DFT results

Within vdW-DF2, a sheet of Ti4N4Cl3Br in Fmm2 (2 layers) (remark: doubtful) is found to have a surface electron affinity of 6.4 eV.

Within r²SCAN, wurtzite AlN is found to have an elastic constant C44 of 123.1 GPa, a Poisson's ratio (Hill average) of 0.239, a longitudinal speed of sound in a polycrystal of 10.88 km/s, a transverse speed of sound in a polycrystal of 6.371 km/s and an elastic Debye temperature of 963.4 K. Experiment gives AlN (P63mc) a C44 of 118 GPa (hexagonal, single crystal, 298 K), a Poisson's ratio of 0.25 (hexagonal, ceramic), a longitudinal speed of sound of 10400 m/s (single crystal, thickness extensional mode), a transverse speed of sound of 6333 m/s (wurtzite) and a Debye temperature of 1150 K (wurtzite).

Within r²SCAN+rVV10, monoclinic CsSiPTe in C2 is found to have a formation energy of -0.5 eV/atom.

hexagonal La3TiBi5 in P6_3/mcm was studied in r²SCAN, where its volume equals 30 Å³/atom. When La3TiBi5 (P63/mcm) is measured, the volume is 29.26 Å³/atom (293 K, diffraction).

Within r²SCAN+U, tetragonal Tl2CoPtF6 in P4/mmm is found to have a volume of 15 Å³/atom.

Within r²SCAN, tetragonal Na3PO4 in I-42m is found to have a density of 2.52 g/cm³, an energy above competing phases of 37 meV/atom and a cohesive energy of 4.58 eV/atom. When Na3PO4 (P-421c) is measured, the cohesive energy is 3550.7 kJ/mol (enthalpy of atomisation at 298.15 K).

Within r²SCAN, NaBaBr3 in Pnma (temperature: 300) is found to have a lattice thermal conductivity in its best direction at 300 K by the Boltzmann equation in r2SCAN of 0.49 W/(m K), a lattice thermal conductivity in its worst direction at 300 K by the Boltzmann equation in r2SCAN of 0.34 W/(m K), a ratio of the best direction's lattice thermal conductivity to the worst's at 300 K by the Boltzmann equation in r2SCAN of 1.44, a mean lattice thermal conductivity with one isotope of each element at 300 K by the Boltzmann equation in r2SCAN of 0.40 W/(m K), a mean width of the phonons, as a share of their frequency, at 300 K by the Boltzmann equation in r2SCAN of 7.6 % and a share of the lattice thermal conductivity that is tunnelling between modes at 300 K by the Boltzmann equation in r2SCAN of 42 %.

Within r²SCAN+rVV10, tetragonal KTa2O4F3 in I4/mmm is found to have a bulk modulus of 87 GPa.

tetragonal ThAsS in P4/nmm was studied in LDA, where its volume equals 21 Å³/atom.

monoclinic LiScTiO4 in C2 was studied in r²SCAN, where its density equals 3.57 g/cm³ and its cohesive energy equals 6.35 eV/atom.

CrTi2O6 in C2/m was studied in r²SCAN+U, where its net magnetic moment equals 0.2 μB/atom.

orthorhombic NbWAl6 in Cmmm was studied in r²SCAN (remark: without LO-TO splitting), where its highest zone-center phonon frequency equals 407 cm-1.

Within vdW-DF-cx, cubic Cu3TaSe4 in P-43m is found to have a net magnetic moment of 0.0 μB/atom.

Within r²SCAN, tetragonal LiCo2P2 in I4/mmm is found to have a formation energy of -0.6 eV/atom.

Within PBEsol, cubic KTaO3 in Pm-3m (remark: doubtful) is found to have a lowest optical phonon at the zone centre (negative if imaginary) of 80.93 cm⁻¹.

Within MACE-MPA-0 (machine-learned potential), CaZn5B2N6 in I4/mmm is found to have a formation energy of -0.1 eV/atom.